First-principles data

HSE gives chalcopyrite MnSiP2 a calculated band gap of 2.2 eV.
HSE predicts that SrCaMg2Si2 (No. 26) has a calculated band gap of 0.3 eV.
HSE gives Sc2S3 (C2/m) a calculated band gap of 1.9 eV. In the lab, Sc2S3 (Fddd) shows a band gap of 2.8 eV.
HSE predicts that Ga4As3Sb (No. 160) has a calculated band gap of 0.4 eV. As measured, GaAs0.75Sb0.25 (alloy, F-43m) has a band gap of 1.08 eV (film, 300 K, photoemission).
GGA-PBEsol gives MgNiP (No. 216) a calculated band gap of 0.0 eV.
GW (G0W0 from r²SCAN) gives NaCaAs (No. 62) a calculated band gap of 2.2 eV.
GGA-PBEsol predicts that diamond cubic Si (Fd-3m) has a calculated band gap of 0.5 eV. Measurements on it find a band gap of 1.12 eV (diamond cubic, 300 K, absorptance spectroscopy with Tauc analysis).
r²SCAN+rVV10 gives BaHfSe3 (No. 194) a calculated band gap of 0.0 eV.
GGA-PBEsol predicts that InCuO (No. 15) (under an applied pressure of 8 GPa) has a calculated band gap of 0.0 eV.
r²SCAN gives Rh2AlPb (No. 194) a calculated band gap of 0.0 eV.
HSE gives Y2MoTe3O12 (No. 62) a calculated band gap of 4.1 eV.
DD-r²SCANH with spin-orbit coupling gives Li2TaSbO6 (No. 146) a calculated band gap of 5.9 eV.
GGA-PBE predicts that KSrBi (No. 216) has a calculated band gap of 0.7 eV.
GGA-PBEsol gives CrH2 (No. 62) a calculated band gap of 0.0 eV.
HSE predicts that Na2MnGeO4 (No. 7) has a calculated band gap of 3.3 eV.
r²SCAN gives Ni2Cu3Al6 (P-3m1) a calculated band gap of 0.0 eV.
GW (G0W0 from r²SCAN) predicts that β-TeO3 (start: r²SCAN) has a calculated band gap of 3.4 eV. As measured, it has a band gap of 3.25 eV (VF3-type rhombohedral (phase I, beta-TeO3), powder).
PBE0@PBE gives zircon (ZrSiO4) (-4.5% strain along [110], no Poisson relaxation) a calculated band gap of 7.7 eV. Experimentally, unstrained ZrSiO4 (I41/amd) has a band gap of 7.1 eV (estimate from synchrotron-excited luminescence spectra).
HSE predicts that RbKBiAs (P212121) has a calculated band gap of 1.0 eV.
HSE gives BaCu2AsF (No. 166) a calculated band gap of 0.5 eV.
HSE predicts that Pb3BeO4 (No. 147) has a calculated band gap of 3.4 eV.
HSE predicts that TlGe2IBr4 (No. 140) has a calculated band gap of 2.1 eV.
r²SCAN gives Sr7Ag3 (P63mc) a calculated band gap of 0.0 eV.
PBE0@PBE predicts that Cd2SeTe (R3m) has a calculated band gap of 1.6 eV.